DFT results

Task: estimate the r2SCAN+rVV10 result for C10H6Cl2N2S2 (P-1).
Answer: second-order elastic constant C11 17.0 GPa, second-order elastic constant C12 6.6 GPa, second-order elastic constant C13 12.7 GPa, second-order elastic constant C22 21.7 GPa, second-order elastic constant C23 7.7 GPa and second-order elastic constant C33 38.2 GPa

Task: estimate the r2SCAN+rVV10 result for the cubic NaF(100)/orthorhombic AlO₂H(100) interface.
Answer: work of interfacial separation 0.376 J/m², shortest film–substrate distance 1.54 Å and interfacial dipole energy -1.02 eV

Q: What does r2SCAN+rVV10 shifted to the HSE06 gap give for triclinic C₁₆H₁₂N₂O₅ (P1̄, no. 2)?
A: The calculated absorption edge offset above Eg is 0.03 eV, the optical absorption edge at 10 μm⁻¹ (direct transitions only) is 3.89 eV, the direct contribution to the absorption coefficient at 589 nm is 0.00 per μm and the ideal solar cell efficiency for a 0.5 μm thick absorber with direct absorption only is 10.7 %.

Task: estimate the r²SCAN result for orthorhombic MgPt₃O₆ (magnesium platinum oxide) (Cmmm, no. 65) (remark: without LO-TO splitting).
Answer: ω_max(Γ) 739 1/cm

Task: estimate the r2SCAN+U+rVV10 result for orthorhombic Tl₂CuCoO₄ (thallium copper cobalt oxide) (Fddd, no. 70).
Answer: TCW -4.3 K

Q: What does r2SCAN+rVV10 give for monoclinic La₆SbP₃S₂ (C2/m, no. 12)?
A: The electronic density of states N(EF) with SO coupling is 0.32 per eV per atom.

Task: estimate the HISS result for MoIr2CuAl4 (P4mm).
Answer: calculated Eg 0.00 eV

Q: What does HSE06+D3 give for TlI-type SnS?
A: The mean atomic volume is 22.6 Å³ per atom.
Experimentally, SnS (Pnma) has a volume of 24.19 Å³/atom (diffraction).

Q: What does r²SCAN give for cubic Pd₄In₃Ge (palladium indium germanide) (Im3̄m, no. 229)?
A: The mean atomic volume is 17.1 Å³ per atom.

Q: What does r2SCAN+rVV10 give for rhombohedral RbPt₂Se₃ (rubidium platinum selenide) (R3̄m, no. 166)?
A: The principal component of the electric field gradient at the rubidium site is -4.06 ×10²¹ V/m², the EFG asymmetry parameter η at the Rb site is 0.00, the absolute value of the nuclear quadrupole coupling constant of rubidium is 13.1 MHz, the highest nuclear quadrupole resonance frequency of rubidium is 6.55 MHz, the principal component of the electric field gradient at the selenium site is -11.2 ×10²¹ V/m² and the EFG asymmetry parameter η at the Se site is 0.38.

Q: What does a search for hops corrected in HSE06 (with a learned potential, which alone relaxed some or all structures) give for baddeleyite-type HfO₂?
A: The Em (Cu_i, lowest-barrier path, HSE06) is 1.907 eV.

Q: What does r2SCAN0 give for B6P (R-3m) (on the r2SCAN structure)?
A: The calculated Eg is 3.98 eV.
When B6P (R-3m) is measured, the band gap is 3.3 eV (300 K, indirect).

Q: What does r2SCAN with hybrid band edges give for amorphous Ga₀.₇La₀.₃O₁.₅ in contact with 4H-SiC (remark: a learned potential made the glass)?
A: The valence-band offset ΔEv (barrier for holes) is 2.165 eV.

Task: estimate the r2SCAN+rVV10 with HSE06 band edges result for ferroelectric orthorhombic ZrO₂(210)/rhombohedral LiCoO₂(0001).
Answer: band offset VBM(ZrO₂) − VBM(LiCoO₂) -0.08 eV and band offset CBM(ZrO₂) − CBM(LiCoO₂) 1.17 eV
In experiments on the interface of ZrO2 with LiCoO2, the valence band offset is 1.7 eV (in size, film, ZrO2 sputter-deposited on LiCoO2, XPS core levels).

Q: What does r²SCAN give for orthorhombic TlSrInF₆ (thallium strontium indium fluoride) (Imma, no. 74)?
A: The formation energy is -3.04 eV atom⁻¹.

Q: What does r²SCAN give for orthorhombic GaSbO₄ (Cmmm, no. 65)?
A: The max. phonon frequency is 823 1/cm, the zone-center wavenumber νLO of the highest longitudinal mode is 796 1/cm, the phonon band centre is 407 1/cm, the Debye characteristic temperature from the first moment of the phonon spectrum is 781 K, the maximum phonon gap is 0 1/cm and the phonon zero-point energy EZP is 75.7 meV/atom.